DFT results

Zr3Ru2 (space group P4/mmm); r2SCAN meta-GGA; spectral reflectance R(λ) at 450 nm: 51 %; spectral reflectance R(λ) at 550 nm: 52 %; spectral reflectance R(λ) at 633 nm: 56 %; spectral reflectance R(λ) at 650 nm: 56 %
CsZn2AsH2 (space group Cmcm); r2SCAN meta-GGA; electron mass parallel to the c-axis: 0.20 m_0; electron effective mass along [100]: 2.2 m_0; electron effective mass along [010]: 17 m_0
CsSn2Cl5 (space group I4/mcm), holes; r2SCAN + spin-orbit coupling; 300 K Seebeck coefficient when doped to 1e+18 carriers per cubic centimeter: 686 μV K⁻¹; 300 K Seebeck coefficient when doped to 1e+19 carriers per cubic centimeter: 487 μV K⁻¹; 300 K Seebeck coefficient when doped to 1e+20 carriers per cubic centimeter: 290 μV K⁻¹; 300 K Seebeck coefficient when doped to 1e+21 carriers per cubic centimeter: 105 μV K⁻¹
Y2NiIr3(01-15) slab (space group R-3m), spin polarisation off; r2SCAN meta-GGA; surface energy σ: 2.00 J m⁻²
cubic V3Ge(111)/fcc copper(111) interface; r2SCAN+rVV10; W_sep: 3.43 J m⁻²; shortest distance across the interface: 2.47 Å; contact potential difference V_CPD: -1.00 eV
Ba2Au3SnSb4 (space group P-4m2); r2SCAN+rVV10; Ba 5d projected DOS at the Fermi level (states/eV per Ba atom): 0.16; Au 5d projected DOS at the Fermi level (states/eV per Au atom): 0.089; Sn 5s projected DOS at the Fermi level (states/eV per Sn atom): 0.074; Sn 5p projected DOS at the Fermi level (states/eV per Sn atom): 0.29; Sb 5s projected DOS at the Fermi level (states/eV per Sb atom): 0.041; Sb 5p projected DOS at the Fermi level (states/eV per Sb atom): 0.31
LiLuS2 (space group P-3m1); SCAN0; computed bandgap: 3.90 eV
LiY2Ti2O5S2 (space group Immm); r2SCAN meta-GGA; EFG Vzz (Ti): 4.35 ×10²¹ V/m²; EFG asymmetry (Ti): 0.78; Ti quadrupolar coupling constant CQ (absolute value): 26.0 MHz; highest NQR transition frequency for Ti: 5.20 MHz; EFG Vzz (S): -2.03 ×10²¹ V/m²; EFG asymmetry (S): 0.14
Mg2ZnCdSSe3 (space group Cm), periodic 2/2 multilayer; HSE06 hybrid DFT; mean nearest-neighbour (NN) distance of cadmium for a coordination number of 4: 2.624 Å; mean nearest-neighbour (NN) distance of zinc for a coordination number of 4: 2.471 Å
Al7PSb6 (space group I-4m2); WC (remark: doubtful: it includes the strain energy of another functional's geometry); formation enthalpy: -0.17 eV per atom
CsAgUSe3 (space group Cmcm); r2SCAN+rVV10; EFG Vzz (Cs): 5.66 ×10²¹ V/m²; EFG asymmetry (Cs): 0.11; Cs quadrupolar coupling constant CQ (absolute value): 0.469 MHz; highest NQR transition frequency for Cs: 0.100 MHz; EFG Vzz (Ag): -3.22 ×10²¹ V/m²; EFG asymmetry (Ag): 0.36
ZnBeS2 (space group R3m); r2SCAN meta-GGA; rigidity modulus: 47 GPa; modulus of elasticity: 119 GPa
zinc metasilicate (space group P63/mmc); r2SCAN meta-GGA; formation enthalpy: -2.15 eV per atom; vs lab value: ZnSiO3 (orthorhombic, Pbca): formation enthalpy -1232 kJ/mol
Sr2IrPdIn4 (space group Amm2); r2SCAN meta-GGA; g(EF): 0.42 per eV per atom
HZO (space group Pc), Mg incorporated on the Hf sublattice next to Si incorporated on the Hf sublattice, atomically ordered alloy; HSE06 hybrid DFT (remark: the host may rearrange around Mg_Hf–Si_Hf(+1); a lower state of Mg_Hf–Si_Hf(+1) may be missing; the host may rearrange around Mg_Hf–Si_Hf(0)); (+/0) thermodynamic transition level above the valence band edge: 0.72 eV; donor ionization energy (+/0): 4.86 eV
Hf2CuIn (space group I4/mmm); r2SCAN meta-GGA; number of 5d electrons per hafnium atom in filled states: 3.1; occupied Hf 5d band center relative to the Fermi level: -1.75 eV; number of 3d electrons per copper atom in filled states: 9.7; occupied Cu 3d band center relative to the Fermi level: -3.57 eV; number of 5s electrons per indium atom in filled states: 1.1; occupied In 5s band center relative to the Fermi level: -6.63 eV
indium (space group I41/acd); r2SCAN meta-GGA; unscreened intraband plasma energy: 7.68 eV; lowest bare plasma energy over all polarisations: 7.56 eV; lowest volume plasmon energy Ep: 11.02 eV; −ε1/ε2 at 633 nm: 2.2; solar absorptance at zero transmittance: 11 %; visible light transmittance of a 10 nm film: 17 %; vs lab value: In (I4/mmm): plasma energy 10.9 eV (unrestricted Drude plus two-Lorentz fit)
NaFe2O3 (space group P21/m); r2SCAN+U; formation enthalpy: -1.66 eV per atom
Y3ZrBi5 (space group P63/mcm); r2SCAN+rVV10; average QTAIM atomic volume of Y: 17.6 Å3; average QTAIM atomic volume of Zr: 17.1 Å3; average QTAIM atomic volume of Bi: 36.0 Å3
Na5V7O14 (space group P1); r2SCAN+U; energy above hull (E_hull): 17 meV/atom; density ρ: 3.99 g/cm³
Sr3LaMg4 (space group P4/mmm); r2SCAN meta-GGA; Sr 4d projected DOS at the Fermi level (states/eV per Sr atom): 0.97; La 5d projected DOS at the Fermi level (states/eV per La atom): 1.15; La 4f projected DOS at the Fermi level (states/eV per La atom): 0.15
Co2ZnSn (space group Fm-3m), +0.8% biaxial strain in the (110) plane; rMGGAC (remark: doubtful: the run may have ended in a false, metastable or unconverged electronic or spin state); magnetization M: 0.37 μ_B/atom
alpha-zinc silicate(10-11) slab, outermost layer O (out of 3 O), subsurface Zn, Si, O, Zn (out of ZnO) and 2 O, from the bulk band edges; r2SCAN meta-GGA; valence band maximum below the vacuum level: 7.88 eV
CuCo2FeCr8S16 (space group R3m); r2SCAN meta-GGA; bulk modulus B: 94 GPa
ThCo2Ni3(131) slab (space group Cmmm); r2SCAN meta-GGA; surface energy σ: 2.04 J m⁻²
Au3ZrTe4 (space group P-43m); r2SCAN+rVV10; interband contribution to ε2 at 0.5 eV: 14; interband contribution to ε2 at 0.75 eV: 8.0; interband contribution to ε2 at 1 eV: 3.7; interband contribution to ε2 at 1.25 eV: 1.5; interband contribution to ε2 at 1.5 eV: 1.0; interband contribution to ε2 at 2 eV: 4.7
C14H38N8NiO12 (space group P-1); r2SCAN+rVV10; formation enthalpy: -0.46 eV per atom
K3Zn2F8 (space group R-3m); r2SCAN meta-GGA; formation enthalpy: -2.54 eV per atom
MgAg3Sn2 (space group Cmcm); r2SCAN meta-GGA; ratio of absorption cross-section to particle volume for a small sphere suspended in water at wavelengths of 400 to 700 nm: 12 μm²/μm³; ratio of absorption cross-section to particle volume for a small sphere suspended in water at wavelengths of 700 to 1350 nm: 2.7 μm²/μm³
Mg8Ga3Sn3 (space group P-1), 119Sn Mössbauer spectrum; r2SCAN meta-GGA; mean isomer shift δ with respect to CaSnO3 or SnO2: 2.29 mm/s
La5RuPt2 (space group C2/m); r2SCAN meta-GGA; EFG Vzz (Ru): -4.06 ×10²¹ V/m²; EFG asymmetry (Ru): 0.27; Ru quadrupolar coupling constant CQ (absolute value): 45.2 MHz; highest NQR transition frequency for Ru: 13.4 MHz
C6H4BrCu2N5 (space group Cc); r2SCAN + spin-orbit coupling; magnitude of the valence-band spin splitting: 29 meV; valence-band linear Rashba/Dresselhaus spin-splitting coefficient: 0.18 eV Å; conduction-band spin splitting Δc: 0.00 meV